crystal & space group & case & method & remark & result & expt. \\
\hline
orthoferrite YFeO3 & - & cell and ions relaxed in r2SCAN+U & r2SCAN with its own U and V & - & spin magnetic moment μS on the iron atom 4.00 Bohr magnetons & - \\
Ta3TiC4 & Pm-3m & - & DFT-HSE06 & - & density of states N(E) averaged over approximately EF ± 0.2 eV 0.219 states/eV per atom & - \\
Y7Au3 & P6_3mc & - & DFT-r2SCAN & - & N(EF) 0.88 per eV per atom & - \\
CaC2 & I4/mmm & aluminum incorporated on the carbon sublattice (Al_C), growth conditions most conducive to defect formation & r2SCAN with HSE06 band edges & further charges may be stable & charge-state +3 formation energy (EF at the VB maximum) -5.39 eV & - \\
SnGeSi6 & P3m1 & - & GFN1-xTB (tight binding) & - & frequency of the lowest Γ-point optical mode (negative values denote imaginary frequencies) 41.94 cm⁻¹ & - \\
C12H19NO7 & P2_1 & - & r2SCAN+rVV10 & - & mean atomic volume 8 A^3/atom & - \\
VMo8 & I4/mmm & (001) plane strained biaxially by +0.8% & PET-OMat-S (machine-learned potential) & - & total energy per atom referenced to zero strain 2.886 meV atom⁻¹; mean biaxial stress (tension positive) 3.684 GPa & - \\
MgZr3Mn2 & P4/mmm & - & DFT-r2SCAN & - & ħω_p (intraband, unscreened) 4.26 eV; smallest principal Drude plasma energy ħω_p 3.61 eV; lowest bulk plasmon energy 14.59 eV; localised surface plasmon Q factor (−ε1/ε2) for 633 nm light 0.22; percentage of solar radiation absorbed by an opaque slab 40 %; luminous transmittance T_lum for a 10 nm thin film 25 % & - \\
YAuGe & P6_3mc & - & vdW-DF2 & - & length of lattice vector a 4.599 angstrom; c-axis length 7.627 angstrom & a = 4.41, c = 7.309 Å (diffraction) \\
Ni3B(010)/MoSi2(110) & - & - & r2SCAN+rVV10 & - & interface separation energy 4.91 J/m^2; shortest nearest-neighbor distance across the interface 2.18 angstrom; contact potential Vc 0.68 eV & - \\
C18H18Br2N2O2 & P-1 & at 1 gigapascals & r2SCAN+D3(BJ) & doubtful: two programs disagree under rVV10 & length of lattice vector b 8.072 angstrom & C18H18Br2N2O2 (P-1): a = 4.946, b = 8.66, c = 10.729 Å (single crystal, 296 K, single-crystal X-ray diffraction, on the paper's own axes) \\
K2TlScCl6 & R3 & - & r2SCAN+rVV10 & - & electron density-of-states effective mass 5.8 m_0; effective density of states in the conduction band at 300 K 3.5e+20 per cm³; E_CB2 − E_CB1 0.03 eV; hole effective mass 2.3 m_0; valence-band density-of-states effective mass 2.7 m_0; 300 K effective density of valence-band states NV 1.1e+20 per cm³ & - \\
CdZnSSe & P6_3mc & - & DFT-PBEsol & - & bulk modulus K 63 GPa & - \\
MoAu3Zn2 & P4/mmm & - & DFT-PBEsol & - & ab-plane ρ × λ 7.771 10⁻¹⁶ Ω m²; out-of-plane (c-axis) ρλ product 20.68 10⁻¹⁶ Ω m²; νH 0.372; polycrystalline longitudinal sound velocity 4.015 km/s; polycrystalline transverse sound velocity 1.815 km/s; θD from elastic constants 244.5 K & - \\
vendidaite (Al2(SO4)(OH)3Cl·6H2O) & - & (11-1) slab, outermost layer O (out of OH2), subsurface H, 2 H (out of OH2) and H, from the bulk band edges & DFT-HSE06 & - & VBM depth below vacuum 8.7 eV & - \\
YPS & P4/nmm & - & DFT-r2SCAN & - & bandwidth of hyperbolic dispersion 1.00 eV; average imaginary part of the interband relative permittivity (800–2500 nm) 3.7 & - \\
K4ZnBi2 & R-3m & temperature: 600, bands: hse06, carriers: holes, doping: 19 & AMSET without the carriers' screening of phonons (r2SCAN's bands fitted to HSE06's, with spin-orbit coupling) & - & AMSET-predicted Seebeck coefficient α at nh = 10¹⁹ cm⁻³ and T = 600 K 415 μV K⁻¹; p-type PF_max (AMSET, 600 K) 1.8 μW/(cm K²); peak thermoelectric power factor (PF) for holes along the most favorable axis calculated with AMSET at 600 K 2.6 μW/(cm K²); thermoelectric power factor (PF) anisotropy ratio, best/worst axis, with hole doping optimized for the best axis (AMSET, T = 600 K) 17.8; maximum p-type thermoelectric figure of merit at 600 K (assumed κL) 0.11 & - \\
Th2Ru2Tl & Cmmm & - & DFT-r2SCAN & - & average imaginary part of the interband relative permittivity (800–2500 nm) 33 & - \\
Fe2BP3O12 & P6_3/m & cell and ions relaxed in r2SCAN+U & CAM-B3LYP & - & calculated energy band gap 7.3 eV & - \\
Cs2LiIrBr6 & P-3m1 & - & r2SCAN+rVV10 & - & calculated energy band gap 2.0 eV & - \\
Nb3Ga2 & P4/mbm & - & PET-OMAD-S (machine-learned potential) & - & mean atomic volume 16 A^3/atom & volume 16.77 Å³/atom (diffraction) \\
Ca2Rh2Al & Immm & - & DFT-r2SCAN & - & bulk modulus K 80 GPa & - \\
Fe5CoNi & Cm & (100) plane strained biaxially by -4.5% & GAM & - & magnetic moment per atom 2.4 Bohr magnetons per atom & - \\
SnTa3S6 & P63/mcm & - & DFT-r2SCAN & - & electron–phonon coupling constant λ 0.38; percentage of the electron-phonon coupling constant λ from the three lowest branches 3 %; superconducting transition temperature 0.18 K; anisotropic superconducting transition temperature 0.19 K; Tc^McMillan 0.21 K; superconducting transition temperature from the Allen–Dynes formula 0.21 K & - \\
Fe13Ge3 & Pm-3m & (100) slab, outermost layer 4 Fe, subsurface Fe3Ge & DFT-r2SCAN & - & work function 3.9 eV & - \\
scheelite-type SrMoO4 & - & ruthenium incorporated on the strontium sublattice (Ru_Sr), sublattice concentration 1/4 & DFT-r2SCAN & - & energy of substitution 8.7 eV & - \\
CaMn2O4 & I4_1/a & - & r2SCAN+U shifted to the HSE06 gap & - & refractive index in the long-wavelength limit 2.04; optical permittivity ε_opt 4.14; RI at 589 nm 2.10; Δn (long-wavelength limit) 0.138; optical anisotropy Δn (589 nm) 0.153; Abbe number (νd) 23 & CaMn2O4 (marokite, Pbcm): refractive index 2.42 (single crystal, at 589 nm, greatest principal value, approximate value) \\
CsBi4F13 & I-4 & - & DFT-r2SCAN & - & shortest Bi–F distance 2.16 angstrom; shortest Cs–F distance 2.82 angstrom & - \\
Cr4ZnGa & P4/nmm & - & PET-OMat-S (machine-learned potential) & not the ground state & C44 67.53 GPa; νH 0.148; polycrystalline longitudinal sound velocity 4.826 km/s; polycrystalline transverse sound velocity 3.101 km/s; θD from elastic constants 433.2 K & - \\
Sr3CuSn3 & P-1 & - & r2SCAN+D3(BJ)-ATM & - & density of states N(E) averaged over approximately EF ± 0.4 eV 0.310 states/eV per atom & - \\
AgNb(PO4)2 & C2/m & electrons & r2SCAN + SOC & - & Seebeck coefficient at 600 K and a carrier concentration of 1e+18 cm⁻³ -715 μV K⁻¹; Seebeck coefficient at 600 K and a carrier concentration of 1e+19 cm⁻³ -517 μV K⁻¹; Seebeck coefficient at 600 K and a carrier concentration of 1e+20 cm⁻³ -321 μV K⁻¹; Seebeck coefficient at 600 K and a carrier concentration of 1e+21 cm⁻³ -140 μV K⁻¹ & - \\
CsYTe4 & P4/nbm & - & r2SCAN + SOC & - & r²SCAN bandgap including SOC 0.33 eV & - \\